Simulation summary

rhombohedral ordered Cd0.5Zn0.5Te0.5S0.5 (R3m) / Boltzmann equation in r2SCAN / off-diagonal share of the lattice thermal conductivity at room temperature from r2SCAN Boltzmann transport 4.04 % / ratio of maximum to minimum directional lattice thermal conductivity at room temperature from the Boltzmann transport equation with the r2SCAN functional 1.03 / worst-direction phonon thermal conductivity k_ph at room temperature (Boltzmann transport, r2SCAN) 2.40 W m-1 K-1 / mean relative spectral width of the phonon modes at room temperature from Boltzmann transport theory at the r²SCAN level 7.48 % / Tr(κ_L)/3 (r2SCAN, T = 300 K) 2.42 W m-1 K-1
tetragonal gallium monoselenide (I4/mcm) / r2SCANh / mean atomic volume 23.8 Å3/atom [experiment: GaSe (P63/mmc): volume = 24.13 Å³/atom (diffraction)]
hexagonal CoRu3 (P-6m2) / r2SCAN / F_vib(50 K) 36 meV atom⁻¹ / F_vib(100 K) 34 meV atom⁻¹ / F_vib(200 K) 20 meV atom⁻¹ / F_vib(298 K) -5 meV atom⁻¹ / F_vib(600 K) -123 meV atom⁻¹ / F_vib(1000 K) -339 meV atom⁻¹
BaAu4In (C2/m) / r2SCAN / mean Ba Bader volume 25.5 Å³ / mean Au Bader volume 24.5 Å³ / mean In Bader volume 20.1 Å³
YRh3B2 (P6/mmm) / r2SCAN / Drude plasma energy 4.9 eV / rms Fermi velocity √⟨v_F²⟩ 0.58 ×10⁶ m/s / logarithmic average phonon frequency ω_log 14 meV / λ-weighted rms phonon frequency √⟨ω²⟩ 24 meV / λ⟨(ħω)²⟩ 410 meV² / phonon energy at which the cumulative electron-phonon coupling λ(ω) reaches half its total 11 meV
BaBe2Si2O7 (Pmn21), P on Si's site, in the growth that favours it most / r2SCAN with HSE06 band edges (remark: further charges may be stable) / formation energy ΔE_f with the Fermi level at the center of the bandgap 0.17 eV
tetragonal La2Pt4ZnGe3 (P-4m2) / r2SCAN / electric field gradient V_zz at La -2.40 ×10²¹ V/m² / La-site field-gradient asymmetry parameter 0.71 / La NQCC (absolute value) 11.9 MHz / highest La NQR frequency 2.42 MHz / electric field gradient V_zz at Zn 1.80 ×10²¹ V/m² / Zn-site field-gradient asymmetry parameter 0.00
tetragonal Y4Mg5Zr (P4/mmm) / r2SCAN / Y 4d PDOS per atom integrated over occupied states 2.5 / centre of gravity of the occupied Y 4d states with respect to the Fermi energy -1.10 eV / Zr 4d PDOS per atom integrated over occupied states 3.4 / centre of gravity of the occupied Zr 4d states with respect to the Fermi energy -1.19 eV
crystalline NbRe on amorphous ZrO2 with 2 O/nm² between them / r2SCAN with HSE06 band edges (remark: a learned potential made the glass; doubtful) / hole barrier height 3.845 eV
C8H5MnO3 (P21/c) / r2SCAN+rVV10 shifted to the HSE06 gap / direct optical absorption onset E_onset at 1 μm⁻¹ 5.20 eV / theoretical absorption onset relative to the band gap 0.01 eV / direct optical absorption onset E_onset at 10 μm⁻¹ 5.27 eV / α_direct at λ = 589 nm 0.00 per μm / ideal solar cell efficiency η (thickness L = 0.5 μm, direct absorption) 0.0 %
monoclinic ditin trisulfide (P2_1/m), conduction electrons / r2SCAN+SOC (remark: The undoped crystal's own electrons and holes change the coefficient by 10 μV/K or more up to 10¹⁸ per cm³ at 600 K and up to 10¹⁹ at 900 K, and the second set's often at heavier doping and lower temperature too. Those values hang on the gap, and on giving electrons and holes the same relaxation time. r2SCAN usually makes a gap too narrow. HSE06 gives these bands a gap of 0.95 eV) / peak thermoelectric power factor per relaxation time at room temperature for a thermopower magnitude of 100 μV/K or more 11 ×10¹⁰ W/(m K² s)
tetragonal Sc4Ge2Sb (I-42d) / r2SCAN / average Bader charge of Sc 1.47 e / average Bader charge of Ge -2.05 e / average Bader charge of Sb -1.80 e
monoclinic Ba2PtPd (P2_1/m) / PBEsol / theoretical VBM–CBM gap 0.00 eV
hexagonal tungsten(IV) telluride (P-6m2) / HSE06+SOC / intrinsic electrical conductivity divided by the relaxation time at 600 K 0.00078 ×10¹⁸ per Ω m s / intrinsic electrical conductivity divided by the relaxation time at 900 K 0.032 ×10¹⁸ per Ω m s
AlB2-type tantalum diboride (P6/mmm), [0001] axis strained uniaxially by -1% / r2SCAN / mean atomic volume 9.1 Å3/atom [experiment: unstrained TaB2 (P6/mmm): volume = 8.90 Å³/atom (diffraction)]
rhombohedral KLi3AgNBr2 (R3m) / HSE06 / theoretical VBM–CBM gap 0.34 eV
rhombohedral Hf3N (R-3c) / r2SCAN / distance between the nearest hafnium and nitrogen atoms 2.23 Å
rhombohedral KTlO2 (R-3m), Tl_K defect / r2SCAN with HSE06 band edges (remark: further charges may be stable) / zero-phonon line energy E_ZPL for capture of a hole by the defect with charge 0 1.39 eV / Franck–Condon shift for hole capture at charge 0 0.56 eV / mean energy of the phonons coupled to hole capture by a centre of charge 0 35 meV / S (Huang–Rhys, lower bound) for h⁺ capture at q = 0 16.1 / classical hole capture barrier from the configuration coordinate diagram (initial charge 0) 0.31 eV / photoluminescence peak energy for radiative recombination of a valence-band hole with the defect in charge state 0 0.83 eV
HfZr2Ir2In3 (Amm2) / r2SCAN / In 5s PDOS per atom integrated over occupied states 1.1 / centre of gravity of the occupied In 5s states with respect to the Fermi energy -6.26 eV / In 5p PDOS per atom integrated over occupied states 2.3 / centre of gravity of the occupied In 5p states with respect to the Fermi energy -3.16 eV
tetragonal ordered Sn0.75Si0.25O2 (P-4m2), at 2.5 GPa / HSE12s / lowest zone-center optical phonon frequency (negative if imaginary) -254.2 1/cm
orthorhombic elemental chlorine (Cmce), +2.25% strain along the [100] axis, no transverse cell relaxation / HSE06+D3 / theoretical direct band gap 4.404 eV / energy relative to the unstrained structure 0.192 meV atom⁻¹ / uniaxial stress (+ tensile, − compressive) 0.157 GPa
rhombohedral KRhSe2 (R3m), (11-20) face, film thickness 9.6 Å / LDA / surface electron affinity (EA) 3.74 eV
tetragonal Pb3SnSe2Te2 (P4/mmm), +1.5% strain along the [110] axis, no transverse cell relaxation / BLYP / energy relative to the unstrained structure 2.147 meV atom⁻¹ / uniaxial stress (+ tensile, − compressive) 1.225 GPa
monoclinic gallium sesquiselenide / rev-vdW-DF2 / formation enthalpy -0.56 eV per atom [experiment: Ga2Se3 (phase not stated): formation enthalpy = -406 kJ/mol (298 K, emf cell)]
hexagonal MnGa2Al6 (P-62m) / r2SCAN / Drude plasma energy ħΩ_p 6.24 eV / rms electron group velocity at E_F 8.80 ×10⁵ m/s / resistivity–mean free path product (ρλ) 12.0 ×10⁻¹⁶ Ω m² / smallest intraband plasma frequency 5.60 eV / largest intraband plasma frequency 7.35 eV / resistivity–mean free path product along the best axis 8.50 ×10⁻¹⁶ Ω m²
monoclinic Ba2TiS4 (P2_1/m), H_i defect / HSE06 / charge-state transition level (+1/-1) referenced to the VBM 2.16 eV / charge-state transition level (+1/-1) under the CBM 1.14 eV
chalcopyrite silver aluminum disulfide, Al_S defect / r2SCAN with HSE06 band edges (remark: further charges may be stable) / zero-phonon line energy E_ZPL for capture of a hole by the defect with charge 0 1.79 eV / Franck–Condon shift for hole capture at charge 0 0.33 eV / mean energy of the phonons coupled to hole capture by a centre of charge 0 32 meV / S (Huang–Rhys, lower bound) for h⁺ capture at q = 0 10.3 / classical hole capture barrier from the configuration coordinate diagram (initial charge 0) 1.60 eV / photoluminescence peak energy for radiative recombination of a valence-band hole with the defect in charge state 0 1.46 eV
monoclinic ordered ZnSnSb0.5As1.5 (C2), hole transport / r2SCAN+SOC (remark: The undoped crystal's own electrons and holes change the coefficient by 10 μV/K or more up to 10¹⁸ per cm³ at 300 K, up to 10¹⁹ at 600 K and up to 10¹⁹ at 900 K, and the second set's often at heavier doping and lower temperature too. Those values, of which some even have their sign reversed, hang on the gap, and on giving electrons and holes the same relaxation time. r2SCAN usually makes a gap too narrow. HSE06 gives these bands a gap of 0.46 eV) / S at carrier concentration 1e+18 cm⁻³ and T = 300 K 284 μV/K / S at carrier concentration 1e+19 cm⁻³ and T = 300 K 182 μV/K / S at carrier concentration 1e+20 cm⁻³ and T = 300 K 84 μV/K / S at carrier concentration 1e+21 cm⁻³ and T = 300 K 34 μV/K
rhombohedral Tl4Y3PuSe8 (R-3m) / r2SCAN+rVV10 / n-type DOS effective mass 9.7 m_e / N_c at room temperature 7.6e+20 per cm³ / separation between the lowest conduction band and the next one of the same spin 0.01 eV / valence band DOS mass 8.1 m_e / N_v at room temperature 5.8e+20 per cm³ / valence-band separation E_v1 − E_v2 within the VBM spin channel 0.05 eV
orthorhombic Ni7O8 (Cmmm), (010) face / r2SCAN (remark: may be polar) / specific surface energy 1.16 J m-2
hexagonal Zr9Al4O3 (P6_3/mmc) / r2SCAN / formation enthalpy -1.38 eV per atom
Mg3Zn3S4Se2 (P3m1) / HSE06 / theoretical direct band gap 3.078 eV / directional harmonic mean hole mass ⟨1/m_h*⟩⁻¹ 0.485 m_e